First-principles data

Calculations on CdC4N2H4Cl2 (C2/m, #12) with r²SCAN+rVV10 yield a vibrational entropy at 50 K of 27 J/(mol K), a vibrational entropy at 100 K of 75 J/(mol K), a vibrational entropy at 200 K of 152 J/(mol K), a vibrational entropy at 298 K of 209 J/(mol K), a vibrational entropy at 600 K of 342 J/(mol K) and a vibrational entropy at 1000 K of 468 J/(mol K). With r2SCAN, we obtain for Ge1 N3 P1 (P2_1, #4) a vibrational entropy at 50 K of 2.0 J/(mol K), a vibrational entropy at 100 K of 11.0 J/(mol K), a vibrational entropy at 200 K of 36.5 J/(mol K), a vibrational entropy at 298 K of 62.0 J/(mol K), a vibrational entropy at 600 K of 125.0 J/(mol K) and a vibrational entropy at 1000 K of 181.5 J/(mol K). With r2SCAN, we obtain for scheelite-type NaReO4 a vibrational entropy at 50 K of 18.6 J/(mol K), a vibrational entropy at 100 K of 51.6 J/(mol K), a vibrational entropy at 200 K of 107.4 J/(mol K), a vibrational entropy at 298 K of 149.4 J/(mol K), a vibrational entropy at 600 K of 237.0 J/(mol K) and a vibrational entropy at 1000 K of 308.4 J/(mol K). In the lab, it shows a standard entropy of 151.5 J/(mol K) (298.15 K, literature value quoted from the National Bureau of Standards tables). With r2SCAN, we obtain for Na1 O7 P2 Y1 (P2_1, #4) a vibrational entropy at 50 K of 18 J/(mol K), a vibrational entropy at 100 K of 58 J/(mol K), a vibrational entropy at 200 K of 139 J/(mol K), a vibrational entropy at 298 K of 205 J/(mol K), a vibrational entropy at 600 K of 353 J/(mol K) and a vibrational entropy at 1000 K of 481 J/(mol K). Calculations on Ba2 Bi2 O13 Si4 (C2/c, #15) with r2SCAN yield a vibrational entropy at 50 K of 46 J/(mol K), a vibrational entropy at 100 K of 136 J/(mol K), a vibrational entropy at 200 K of 300 J/(mol K), a vibrational entropy at 298 K of 435 J/(mol K), a vibrational entropy at 600 K of 731 J/(mol K) and a vibrational entropy at 1000 K of 979 J/(mol K). With r2SCAN, we obtain for La4 O4 S3 (Amm2, #38) a vibrational entropy at 50 K of 26 J/(mol K), a vibrational entropy at 100 K of 89 J/(mol K), a vibrational entropy at 200 K of 209 J/(mol K), a vibrational entropy at 298 K of 300 J/(mol K), a vibrational entropy at 600 K of 478 J/(mol K) and a vibrational entropy at 1000 K of 616 J/(mol K). Calculations on CeNbO4 (C2/c) with r²SCAN+U yield a vibrational entropy at 50 K of 9.6 J/(mol K), a vibrational entropy at 100 K of 34.8 J/(mol K), a vibrational entropy at 200 K of 86.4 J/(mol K), a vibrational entropy at 298 K of 129.0 J/(mol K), a vibrational entropy at 600 K of 219.6 J/(mol K) and a vibrational entropy at 1000 K of 292.8 J/(mol K). With r²SCAN+U, we obtain for Co1 Mg1 O12 P4 (C2/c, #15) a vibrational entropy at 50 K of 14 J/(mol K), a vibrational entropy at 100 K of 61 J/(mol K), a vibrational entropy at 200 K of 171 J/(mol K), a vibrational entropy at 298 K of 270 J/(mol K), a vibrational entropy at 600 K of 504 J/(mol K) and a vibrational entropy at 1000 K of 709 J/(mol K). Calculations on H5 Mn1 Rb2 (P4/mmm, #123) with r2SCAN yield a vibrational entropy at 50 K of 31.2 J/(mol K), a vibrational entropy at 100 K of 70.4 J/(mol K), a vibrational entropy at 200 K of 124.0 J/(mol K), a vibrational entropy at 298 K of 165.6 J/(mol K), a vibrational entropy at 600 K of 264.0 J/(mol K) and a vibrational entropy at 1000 K of 352.8 J/(mol K). Calculations on F1 Fe1 O1 (Pnma, #62) with r²SCAN+U yield a vibrational entropy at 50 K of 2.7 J/(mol K), a vibrational entropy at 100 K of 12.0 J/(mol K), a vibrational entropy at 200 K of 36.3 J/(mol K), a vibrational entropy at 298 K of 57.9 J/(mol K), a vibrational entropy at 600 K of 103.5 J/(mol K) and a vibrational entropy at 1000 K of 140.1 J/(mol K). Calculations on Li2 Nb1 O3 (C2/m, #12) with r2SCAN yield a vibrational entropy at 50 K of 3.6 J/(mol K), a vibrational entropy at 100 K of 18.6 J/(mol K), a vibrational entropy at 200 K of 62.4 J/(mol K), a vibrational entropy at 298 K of 103.2 J/(mol K), a vibrational entropy at 600 K of 193.2 J/(mol K) and a vibrational entropy at 1000 K of 266.4 J/(mol K). Calculations on Cl1 N3 Pa2 (C2/m, #12) with r²SCAN+rVV10 yield a vibrational entropy at 50 K of 12.6 J/(mol K), a vibrational entropy at 100 K of 42.0 J/(mol K), a vibrational entropy at 200 K of 98.4 J/(mol K), a vibrational entropy at 298 K of 142.8 J/(mol K), a vibrational entropy at 600 K of 235.2 J/(mol K) and a vibrational entropy at 1000 K of 309.0 J/(mol K). With r²SCAN+U, we obtain for Ba2FeO4 (P21/c) a vibrational entropy at 50 K of 23.1 J/(mol K), a vibrational entropy at 100 K of 67.9 J/(mol K), a vibrational entropy at 200 K of 142.8 J/(mol K), a vibrational entropy at 298 K of 197.4 J/(mol K), a vibrational entropy at 600 K of 307.3 J/(mol K) and a vibrational entropy at 1000 K of 394.1 J/(mol K). With r²SCAN+rVV10, we obtain for spinel Y2CdS4 a vibrational entropy at 50 K of 24.5 J/(mol K), a vibrational entropy at 100 K of 72.8 J/(mol K), a vibrational entropy at 200 K of 159.6 J/(mol K), a vibrational entropy at 298 K of 221.2 J/(mol K), a vibrational entropy at 600 K of 338.1 J/(mol K) and a vibrational entropy at 1000 K of 426.3 J/(mol K). With r²SCAN+rVV10, we obtain for I-Cu2MoS4 (I-42m, #121) a vibrational entropy at 50 K of 23.1 J/(mol K), a vibrational entropy at 100 K of 65.8 J/(mol K), a vibrational entropy at 200 K of 143.5 J/(mol K), a vibrational entropy at 298 K of 201.6 J/(mol K), a vibrational entropy at 600 K of 315.0 J/(mol K) and a vibrational entropy at 1000 K of 402.5 J/(mol K). With r2SCAN, we obtain for Fe1 Ge5 Mn2 (P-4n2, #118) a vibrational entropy at 50 K of 20.8 J/(mol K), a vibrational entropy at 100 K of 77.6 J/(mol K), a vibrational entropy at 200 K of 180.0 J/(mol K), a vibrational entropy at 298 K of 252.0 J/(mol K), a vibrational entropy at 600 K of 386.4 J/(mol K) and a vibrational entropy at 1000 K of 487.2 J/(mol K). Calculations on O6 Sr2 Y1 Zr1 (P2_1/c, #14) with r2SCAN yield a vibrational entropy at 50 K of 24 J/(mol K), a vibrational entropy at 100 K of 81 J/(mol K), a vibrational entropy at 200 K of 186 J/(mol K), a vibrational entropy at 298 K of 266 J/(mol K), a vibrational entropy at 600 K of 427 J/(mol K) and a vibrational entropy at 1000 K of 551 J/(mol K). Calculations on MgSbF5 (P21/c) with r2SCAN yield a vibrational entropy at 50 K of 14.7 J/(mol K), a vibrational entropy at 100 K of 50.4 J/(mol K), a vibrational entropy at 200 K of 120.4 J/(mol K), a vibrational entropy at 298 K of 175.7 J/(mol K), a vibrational entropy at 600 K of 287.7 J/(mol K) and a vibrational entropy at 1000 K of 374.5 J/(mol K). With r2SCAN, we obtain for Ir3 Y5 (P4/ncc, #130) a vibrational entropy at 50 K of 52.8 J/(mol K), a vibrational entropy at 100 K of 140.8 J/(mol K), a vibrational entropy at 200 K of 262.4 J/(mol K), a vibrational entropy at 298 K of 338.4 J/(mol K), a vibrational entropy at 600 K of 476.0 J/(mol K) and a vibrational entropy at 1000 K of 577.6 J/(mol K). Calculations on Ca3Sc2Si3O12 garnet with r2SCAN yield a vibrational entropy at 50 K of 8 J/(mol K), a vibrational entropy at 100 K of 50 J/(mol K), a vibrational entropy at 200 K of 176 J/(mol K), a vibrational entropy at 298 K of 298 J/(mol K), a vibrational entropy at 600 K of 578 J/(mol K) and a vibrational entropy at 1000 K of 816 J/(mol K). With r²SCAN+U, we obtain for Ba2 In1 Mo1 O6 (I4/mmm, #139) a vibrational entropy at 50 K of 20 J/(mol K), a vibrational entropy at 100 K of 73 J/(mol K), a vibrational entropy at 200 K of 173 J/(mol K), a vibrational entropy at 298 K of 250 J/(mol K), a vibrational entropy at 600 K of 407 J/(mol K) and a vibrational entropy at 1000 K of 530 J/(mol K). Calculations on F6 Pd1 Ru1 (R-3, #148) with r2SCAN yield a vibrational entropy at 50 K of 17.6 J/(mol K), a vibrational entropy at 100 K of 56.8 J/(mol K), a vibrational entropy at 200 K of 133.6 J/(mol K), a vibrational entropy at 298 K of 195.2 J/(mol K), a vibrational entropy at 600 K of 320.8 J/(mol K) and a vibrational entropy at 1000 K of 419.2 J/(mol K). With r²SCAN+U, we obtain for Ba1 F8 Sn2 V1 (P-1, #2) a vibrational entropy at 50 K of 43 J/(mol K), a vibrational entropy at 100 K of 122 J/(mol K), a vibrational entropy at 200 K of 262 J/(mol K), a vibrational entropy at 298 K of 364 J/(mol K), a vibrational entropy at 600 K of 560 J/(mol K) and a vibrational entropy at 1000 K of 710 J/(mol K). Calculations on double perovskite Ba2NiMoO6 (Fm-3m, #225) with r²SCAN+U yield a vibrational entropy at 50 K of 15 J/(mol K), a vibrational entropy at 100 K of 59 J/(mol K), a vibrational entropy at 200 K of 150 J/(mol K), a vibrational entropy at 298 K of 223 J/(mol K), a vibrational entropy at 600 K of 378 J/(mol K) and a vibrational entropy at 1000 K of 500 J/(mol K).